crystal; space group; case; theory; remark; result; experiment
CaLi2Si; Pmmn; -; r2SCAN meta-GGA; -; "density 1.64 g/cm³; energy above competing phases -34 meV/atom; cohesive energy 2.86 eV/atom; states at Fermi level 0.11 per eV per atom"; -
MgMn2O8Rh3; R-3m; -; r2SCAN meta-GGA; -; "density 6.09 g/cm³; energy above competing phases 62 meV/atom; cohesive energy 4.94 eV/atom; states at Fermi level 0.25 per eV per atom"; -
BiRbSr; F-43m; -; r2SCAN meta-GGA; -; "density 4.42 g/cm³; energy above competing phases 136 meV/atom; cohesive energy 2.35 eV/atom"; -
InGe2Se2Br3; R3m; -; r²SCAN+rVV10; -; formation energy -0.53 eV per atom; -
Ni3O9Sr4; C2; -; r2SCAN meta-GGA; -; computed least direct gap 0.84 eV; -
Si4TaW; Cmmm; -; r2SCAN meta-GGA; -; "density of states within about 0.2 eV of the Fermi level 0.218 states/eV per atom; Drude plasma energy (mean over directions) 4.423 eV; resistivity times mean free path, ρλ (mean over directions) 17.91 10⁻¹⁶ Ω m²"; -
In2IrRh; Fm-3m; -; r2SCAN meta-GGA; -; volume 16.6 Å³ per atom; -
B2CCeFe2; I4/mmm; -; r2SCAN meta-GGA; -; "largest atomic moment 2.27 μB; magnetisation 0.00 T; size of the spin polarisation at Fermi level 0.0 %"; -
Ca3MnS4; R-3m; -; HSE06 hybrid DFT; -; "narrowing of the HSE06 gap on aligning the spins 0.42 eV; HSE06 gap with parallel spins 2.68 eV"; -
N2SrZn2; P-3m1; -; DFT (PBEsol); without LO-TO splitting; highest zone-center phonon 459 cm⁻¹; -
L12 NbRu3; -; -; anisotropic Eliashberg theory in PBEsol; -; superconducting temperature by anisotropic Eliashberg theory 7.1 K; superconducting temperature 16 K (cubic, synthesised at 10 GPa, 1350 C)
TbYCl6; P-6; -; vdW-DF-cx; -; volume 23.1 Å³ per atom; -
InSe2Ta; P-6m2; -; r²SCAN+rVV10; -; "share of sunlight that a flat surface absorbs 53 %; plasmonic quality −ε1/ε2 at 633 nm 0.00; reflectance at 633 nm 45 %; transmittance of daylight through a film 10 nm thick 49 %; contrast of the reflectance between polarisations at 633 nm 15 points"; -
LuO4Pa; I41/amd; -; r2SCAN meta-GGA; -; electronic permittivity by r2SCAN 5.09; -
GaLuTe2; Fd-3m; -; PBEsol, quasi-harmonic to first order; -; "mean linear thermal expansion at 300 K by PBEsol 17.4 10⁻⁶/K; mean linear thermal expansion from 300 to 1000 K by PBEsol 17.6 10⁻⁶/K; mean Grüneisen parameter at 300 K by PBEsol 1.45; thermal pressure coefficient at 300 K by PBEsol 2.05 MPa/K"; -
marcasite FeTe2(010) surface; -; no spin; r²SCAN+rVV10; -; work function 4.87 eV; -
face-centered cubic Ag; -; -; DFT (PBEsol); doubtful; density of states within about 0.2 eV of the Fermi level 0.263 states/eV per atom; -
AlGaSe4Tl2; P-4m2; -; r²SCAN+rVV10; -; computed band gap 0.97 eV; -
Al4Co5Mg; C2/m; -; r2SCAN meta-GGA; -; "density 6.13 g/cm³; cohesive energy 4.34 eV/atom; states at Fermi level 0.203 per eV per atom"; -
B2 RuTi; -; -; DFT (PBEsol); -; bulk modulus 235 GPa; -
BiGe2S5V; P3m1; -; HSEsol; -; largest spin moment on one atom 1.854 μB; -
Ga4Mo; F-43m; -; r2SCAN meta-GGA; -; formation energy -0.01 eV per atom; -
Cu3InO6Y2; C2/m; -; DFT (PBEsol); -; bulk modulus 128 GPa; -
sulvanite-type Cu3S4Ta; -; -; r2SCAN meta-GGA; -; energy above competing phases -64 meV/atom; -
Hg3S4Tl2; R3m; -; DFT (PBEsol); -; volume 26.5 Å³ per atom; Hg3S4Tl2 (C2/c): volume 25.07 Å³/atom (293 K, diffraction)
Ga4SbAs3; P-43m; -; DFT (PBE); -; formation energy -0.28 eV per atom; -
beta-Sn; I41/amd; at 3 GPa; GFN1-xTB (tight binding); -; volume 21.7 Å³ per atom; Sn (I41/amd) at ambient pressure: volume 27.05 Å³/atom (diffraction)
GaAs doped to 10^18.5 cm⁻³ with zinc and grown at 900 °C with the anion chemical potential a fraction 1 of the way from the anion-poor to the anion-rich limit; -; -; r²SCAN; in holes, at the solubility limit; log10 of the doping limit per cm³ 20.34; -
Si(SO4)2; P-3; -; r²SCAN+D4; -; "density 2.98 g/cm³; energy above competing phases -32 meV/atom"; -
rock-salt CrS; -; -; r2SCAN meta-GGA; -; magnetic moment 0.00 μB per atom; -
BiKS2; R-3m; -; DFT (PBEsol); -; computed smallest direct gap 1.712 eV; BiKS2 (alloy, Fm-3m): band gap 1.23 eV (diffuse reflectance)
ISbSe2Sr; Pnma; -; r2SCAN meta-GGA; -; "density 5.03 g/cm³; energy above competing phases 44 meV/atom; cohesive energy 3.30 eV/atom"; -